Computed values

Compound; Symmetry; System; Functional; Remark; Result; experiment
Ti3Co2In3; P-62m; -; DFT (r2SCAN); -; "reflectivity at 450 nm 53 %; reflectivity at 550 nm 56 %; reflectivity at 633 nm 58 %; reflectivity at 650 nm 59 %"; -
La₆Ag₅Ga; Immm; -; DFT (r2SCAN); -; "unscreened free-electron (Drude) plasma energy 3.04 eV; smallest eigenvalue of the unscreened plasma frequency tensor 2.84 eV; energy of the lowest-lying plasmon 11.11 eV; plasmonic FOM (−Re ε/Im ε) at 633 nm 0.37; total solar absorptance of an opaque surface 41 %; fraction of daylight transmitted by a 10-nm-thick film 34 %"; -
Ra₂B₅O₉I; Pnn2; point defect V_B, Wyckoff 4c, x = 0.26, y = 0.99, z = 0.13; r²SCAN with HSE06 band edges; further charges may be stable; "no. of unpaired electrons for defect charge +2 1; no. of unpaired electrons for defect charge +1 0.00; no. of unpaired electrons for defect charge 0 1; no. of unpaired electrons for defect charge -1 0.00; no. of unpaired electrons for defect charge -3 0.00"; -
Mg₈La; -; (110)-cut slab, ~14 Å slab cut parallel to the {100} planes of the cubic parent structure; hybrid DFT (HSE06); -; work function φ 3.38 eV; -
Li₇N₂At; R3m; -; DFT (r2SCAN); -; "in-plane electron effective mass m*_ab 0.29 mₑ; electron effective mass along [001] 0.25 mₑ"; -
Ta₄GaC₂S; P6̄m2; -; DFT (r2SCAN); -; "optical dielectric constant (real part, 633 nm) -7.6; imaginary permittivity ε″ at 633 nm 18"; -
film of Pnma BaCu₂S₂(001) on Pnma BaCu₂Se₂(001); -; -; r²SCAN+rVV10; -; "W_sep 1.85 J m-2; shortest nearest-neighbour distance across the interface 2.28 Å; interface dipole -0.0517 eV"; -
Fd3̄m Ge(110) with a Pm3̄m SrTiO₃(100) overlayer, coincidence cell 3; -; -; r²SCAN+rVV10 with HSE06 band edges; -; "E_v(SrTiO₃) - E_v(Ge) -3.25 eV; E_c(SrTiO₃) - E_c(Ge) -0.585 eV"; -
C₁₀H₄Cl₅NO₂S; P1̄; uniaxial strain ε = -1% along [001]; HSE06+D3(BJ); -; volume 15.3 Å³/atom; unstrained C10H4Cl5NO2S (P-1): volume = 15.86 Å³/atom (294 K, diffraction)
TaRu₂Fe(110); Fm3̄m; 4.3 Å slab; PET-OMat-S (machine-learned potential); -; surface energy 2.34 J m-2; -
AgRu(SO4)2; C2/m; at 300 K; DFT (r2SCAN); -; percentage ratio of third-order to harmonic forces under classical thermal sampling 14; -
Mg₂Cd₃TeS₄(001); I4̄m2; outermost layer a half layer of Te, subsurface Cd, from the bulk band edges; r²SCAN+rVV10; -; valence band maximum below the vacuum level 6.33 eV; -
C₆H₁₆N₂O₁₀Te₂V₂; P1̄; electrons as charge carriers; r²SCAN+SOC; -; "S at carrier concentration 1e+18 cm⁻³ and T = 900 K -748 μV K⁻¹; S at carrier concentration 1e+19 cm⁻³ and T = 900 K -549 μV K⁻¹; S at carrier concentration 1e+20 cm⁻³ and T = 900 K -350 μV K⁻¹; S at carrier concentration 1e+21 cm⁻³ and T = 900 K -146 μV K⁻¹"; -
InGa2AlSb4; I-42m; -; hybrid DFT (HSE06); without LO-TO splitting; highest phonon wavenumber at q = 0 (without LO–TO splitting) 324 1/cm; -
Fe₂P₂O₇; P2₁/c; point defect V_O⁰ (site 1 of 4), 44-atom supercell, referenced to the pure elements; DFT (PBEsol); -; formation energy 3.18 eV; -
Cs₂SiP₂; Ibam; -; r²SCAN+rVV10; -; "highest lattice vibrational frequency 482 1/cm; highest long-wavelength LO phonon frequency ω_LO 482 1/cm; mean vibrational frequency 188 1/cm; Debye characteristic temperature from the first moment of the phonon spectrum 361 K; largest phonon band gap 37 1/cm; zero-point energy 35.0 meV/atom"; -
Cu₆TaNbSe₈; F4̄3m; -; r²SCAN shifted to the HSE06 gap; -; "long-wavelength refractive index 2.67; optical permittivity ε_opt 7.15; n at 589 nm 2.96; direct absorption edge (α = 1 μm⁻¹) 2.75 eV; calculated onset energy in excess of the band gap E_g 0.45 eV; direct absorption edge (α = 10 μm⁻¹) 2.98 eV"; -
zinc-blende InP; F-43m; Zn on In's site next to Zn on In's site; hybrid DFT (HSE06); shallow levels aren't counted; min. stable charge state -2 e; -
TaCuAu4; P4/mmm; -; DFT (r2SCAN); -; "reflectivity at 450 nm 47 %; reflectivity at 550 nm 62 %; reflectivity at 633 nm 69 %; reflectivity at 650 nm 70 %"; -
film of Pm3̄n V₃Ge(100) on I4/mmm Ca₄Bi₂O(001); -; -; r²SCAN+rVV10; -; "shortest nearest-neighbour distance across the interface 3.00 Å; interface dipole 0.877 eV"; -
ZrNbAg₂Ge₄; P4mm; -; DFT (r2SCAN); -; interband ε_2 averaged over 800–2500 nm 35; -
Ti₃VC₄; Pm3̄m; -; DFT (PBEsol); -; volume 9.6 Å³/atom; -
K₂AgMnBr₅; Cmc2₁; -; r²SCAN+U+rVV10; -; "Bader partial charge averaged over K sites 0.85 e; Bader partial charge averaged over Ag sites 0.48 e; Bader partial charge averaged over Mn sites 1.32 e; Bader partial charge averaged over Br sites -0.70 e"; -
Ti₅Si; R32; -; DFT (r2SCAN); -; lowest optical phonon frequency at Γ (imaginary shown as negative) 136.2 1/cm; -